hybrid DFT (HSE06) run on YRh2GeAs (I4mm) finished: E_f = -1.1 eV atom⁻¹
r²SCAN+U shifted to the HSE06 gap run on Rb2NiPd2O6 (C2/m) finished: refractive index at 589 nm normal to the ab plane = 2.18, refractive index n_a at 589 nm = 2.62, refractive index n_b at 589 nm = 2.63
DFT (r2SCAN) run on Mg₂Cd₂Se₃S (#1) finished: ε_s = 10
DFT (r2SCAN) run on Ba₂Pd₂Ga (#43) finished: plasma energy ħω_p = 2.27 eV, RMS Fermi velocity = 2.87 ×10⁵ m/s, bulk resistivity × electron mean free path = 30.1 ×10⁻¹⁶ Ω m², smallest intraband plasma frequency = 1.90 eV, maximum plasma frequency = 2.48 eV, resistivity scaling figure of merit ρλ for the best axis = 25.2 ×10⁻¹⁶ Ω m²
DFT (r2SCAN) run on SrMgGe (#62) finished: Δa/a_0 in percent at a ΔV/V_0 of 1% = 0.28, per cent change in b-axis length for a unit-cell volume change of 1 per cent = 0.19, % change in c per 1% change in cell volume = 0.53
Boltzmann equation in r²SCAN+rVV10 run on MgZnTeSe (#160) finished: coherence fraction κ_C/(κ_P + κ_C) at 300 K from r2SCAN BTE calculations = 0.49 %, lattice thermal conductivity anisotropy ratio κ_max/κ_min at 300 K (BTE, r2SCAN) = 1.36, smallest principal value of the lattice thermal conductivity tensor at 300 K from the Boltzmann transport equation with r²SCAN = 11.01 W/m·K, mean fractional phonon linewidth at T = 300 K from r²SCAN Boltzmann transport calculations = 0.87 %, orientation-averaged phonon thermal conductivity at 300 K from r²SCAN Boltzmann transport calculations = 13.66 W/m·K
DFT (r2SCAN) run on VNi₂Zn (#123) finished: plasma frequency along the a axis = 5.0 eV, Drude plasma energy ħω_p in the c direction = 5.4 eV
r²SCAN shifted to the HSE06 gap + spin-orbit coupling run on Tl2PbSiTe4 (I-42m) finished: calculated absorption onset energy minus bandgap = 0.31 eV, direct absorption onset at α = 10 μm⁻¹ = 1.64 eV, direct absorption coefficient at 589 nm = 31 per μm, limiting efficiency of a 0.5-micrometre-thick solar cell based on the direct absorption spectrum = 14.7 %
r²SCAN with HSE06's shift run on a-SiC₀.₃₇ (density 2.223 g/cm³) (remark: a learned potential made the glass; this method failed a lab check: refractive index) finished: n at 633 nm = 3.479
DFT (r2SCAN) run on Na₃Np₃SnS₈ (#166) finished: spontaneous magnetization = 0.36 T, degree of spin polarisation at the Fermi energy = 73 %
DFT (r2SCAN) run on La₂Zn₄GaGe₃ (#115) finished: electron occupation of the 4s subshell per gallium atom = 1.4, E_F-referenced center of mass of the occupied Ga 4s partial DOS = -6.53 eV, electron occupation of the 4p subshell per gallium atom = 2.5, E_F-referenced center of mass of the occupied Ga 4p partial DOS = -3.33 eV, electron occupation of the 4s subshell per germanium atom = 1.5, E_F-referenced center of mass of the occupied Ge 4s partial DOS = -9.20 eV
N12 run on Sr₃Ca₃Pt₃Ag₂Au (#5), +1.2% isotropic strain within the (100) plane finished: electronic density of states near the Fermi level (within about 0.4 eV) = 0.425 states/eV per atom, E(ε) − E(0) = 2.033 meV/atom, average in-plane stress (σ_xx + σ_yy)/2 (tensile > 0) = 1.122 GPa
PET-OMat-S (machine-learned potential) run on AgHg2AlTe4 (I-42m) finished: min. optical phonon freq. at Γ (imag. as negative) = 23.70 cm-1
r²SCAN+rVV10 run on C₄H₆N₄O (#14) finished: atomic volume = 8 A^3/atom; vs observed: volume 8.48 Å³/atom (173 K, diffraction)
DFT (LDA) run on In₅P₄As (#160) (remark: doubtful: the gap is so narrow that the bands may be inverted) finished: hole effective mass (harmonic mean over directions) = 0.059 m_0
DFT (r2SCAN) run on TiAl2 (Pmmn), (010) surface, 7.5 Å film finished: workfunction = 4.0 eV
hybrid DFT (HSE06) run on Rb₂TlMn₂F₇ (#139) finished: magnitude of the largest Mn magnetic moment within atomic spheres = 4.25 μB
r²SCAN with HSE06 band edges run on C-type Y₂O₃, Alᵢ, under the most favorable growth conditions for the defect (remark: further charges may be stable) finished: formation energy at the VBM for charge state +3 = -8.89 eV
DFT (r2SCAN) run on ZrBe5 (P6/mmm) finished: imaginary part of the interband dielectric function at 3 eV = 16, imaginary part of the interband dielectric function at 5 eV = 7.1
DFT (r2SCAN) run on Ti₂Nb₈Mo (#12) finished: small-sphere absorption in water over the 400–700 nm range = 13 μm²/μm³, small-sphere absorption in water over the 700–1350 nm range = 3.9 μm²/μm³
r²SCAN+rVV10 run on SnTe(111)/InGaZnO₄(112̄0) interface finished: work of separation (WoS) = 0.669 J/m^2, minimum distance across the interface d_min = 2.12 Å, dipole-induced potential shift at the interface = -0.0460 eV
DFT (r2SCAN) run on Nb₅VRu₄ (#12) finished: average partial charge on niobium by Bader partitioning = 0.82 e, average partial charge on vanadium by Bader partitioning = 0.88 e, average partial charge on ruthenium by Bader partitioning = -1.24 e
r²SCAN+rVV10 run on UCl₂F₂ (#12) finished: electron effective mass along b = 16 m_0, electron effective mass m_e* at 5° from a = 24 m_0
DFT (r2SCAN) run on Sr₂Ag₆ZnIn (#12) finished: bulk resistivity times mean free path along the axis where the product is largest = 29.6 ×10⁻¹⁶ Ω m²